Computed values

According to r2SCAN meta-GGA, BeFe7TaHf3 (space group P3m1) has a maximum local magnetic moment of 2.56 μB, a Js of 0.00 T, an abs((N_↑ − N_↓)/(N_↑ + N_↓)) at EF of 0.0 % and a lowest energy among non-FM spin configurations, referenced to FM of -18 meV per magnetic atom.
According to r²SCAN+rVV10, PdCl2 (space group R-3m) has a heat of formation of -0.64 eV atom⁻¹. In experiments on PdCl2 (phase not stated), the formation enthalpy is -199 kJ/mol (298 K).
At the DFT (PBEsol) level, Li3ScB2O6 (space group C2) (remark: without LO-TO splitting) shows an ω_max(Γ) of 1230 cm^-1.
At the PBEsol on HSE06 bands with spin–orbit coupling level, cubic BAs (space group F-43m) (+2.25% biaxial strain in the (001) plane) shows a directionally averaged electron mobility at room temperature of 1937 cm²/(V s), an electron mobility μn (avg. in strained plane, T = 300 K) of 2691 cm²/(V s), an out-of-plane electron mobility at room temperature under in-plane strain of 429.4 cm²/(V s), a Tr(μh)/3 at room temperature of 8609 cm²/(V s), an average μh in the strain plane at room temperature of 8925 cm²/(V s) and a μp normal to the strained plane at room temperature of 7979 cm²/(V s).
According to VASP (PBEsol with hybrid band edges), AlSb grown at 800 °C (anion share 0.5) with Mg at a doping level of 10^18 cm⁻³ has a log10 of the p-type carrier density in 1/cm³ of 17.91, a log₁₀ of the solute saturation concentration in cm⁻³ of 19.18 and a supersaturation in energy terms of -0.461 eV.
According to a constant relaxation time in r²SCAN with spin-orbit coupling, HfNiS2 (space group P3m1) (temperature: 600) has an undoped Seebeck coefficient at 600 K of 41 uV/K.
According to DFT (PBE), C15 LaRh2 (space group Fd-3m) has a net magnetic moment μ of 0.00 μB/atom.
At the optB86b-vdW level, SnNa2OTe (space group Immm) shows a ρ_calc of 4.11 g cm⁻³.
At the r²SCAN+rVV10 level, PdPtSe2 (space group Pmna) shows a heat of formation of -0.33 eV atom⁻¹.
At the r2SCAN meta-GGA level, Cu3CsSe2 (space group P-3m1) shows a computed band gap of 1.68 eV.
At the SevenNet-0 (machine-learned potential) level, Ru2GeSi (space group Fm-3m) (remark: without LO-TO splitting) shows an ω_max(Γ) of 170 cm^-1.
According to DFT (PBE), PrBS3 (space group Pna2_1) has a ρ_calc of 3.92 g cm⁻³ and a decomposition energy ΔEd (compound minus competing phases) of -12 meV atom⁻¹.
According to r2SCAN meta-GGA, SrBaB2O5 (space group P-1) has a net magnetic moment μ of 0.00 μB/atom.
According to r2SCAN meta-GGA, In2Li3 (space group R-3m) (sheared by +4.5% between the [1-100] and [0001] axes) has a λ of 0.332 and an electron mean free path (EMFP) at room temperature of 14.53 nm.
According to r2SCAN meta-GGA, Bi2SeS2 (space group P3m1) has a static dielectric constant ε0 of 54.1.
According to HSE06 hybrid DFT, Cs5I4Br (space group Cmmm) has a computed band gap of 4.62 eV.
According to r2SCAN meta-GGA, filled skutterudite CeFe4P12 (space group Im-3) has a computed min. direct gap of 0.60 eV. As measured, it has a band gap of 0.15 eV (optical spectroscopy).
According to r²SCAN+rVV10, LaSrSe3 (space group P2_1/c) has a computed min. direct gap of 1.21 eV.
At the r2SCAN meta-GGA level, the Vac_Ni (q = 0) defect in Al3NiCoIr (space group P4mm) (24-atom supercell, referenced to the pure elements) (remark: doubtful: it includes the strain energy of another functional's geometry) shows a formation energy E_f of 1.39 eV.
At the r²SCAN+rVV10 level, PdIrMn2 (space group C2/m) shows a net magnetic moment μ of 0.00 μB/atom.
According to r²SCAN+rVV10, AuKSe (space group Cmcm) has a lowest optical phonon frequency at Γ of 24 cm^-1 and an ω_max(Γ) with LO–TO splitting of 245 cm^-1.
According to DFT (PBEsol), zinc-blende GaAs has a ν_VRH of 0.243, a theoretical Vickers hardness (Hv, empirical model) of 6.502 GPa, an aggregate compressional wave velocity VP of 4.891 km s⁻¹, a speed of sound (shear waves, polycrystal) of 2.851 km s⁻¹ and an elastic Debye temperature θD of 332.7 K. As measured, GaAs (F-43m) has a Poisson's ratio of 0.29 (sphalerite), a nanoindentation hardness of 8.4 GPa, a longitudinal speed of sound of 5.15 km/s (acoustic velocity for backward Brillouin scattering), a transverse speed of sound of 3.35 km/s (300 K) and a Debye temperature of 344 K (cubic).
At the HSE06 hybrid DFT level, LuSiB3O8 (space group P2_1/c) shows a computed band gap of 7.66 eV.
According to r2SCAN meta-GGA, YTiO3Br (space group C2/m) has an average volume per atom of 15.8 Å³/atom.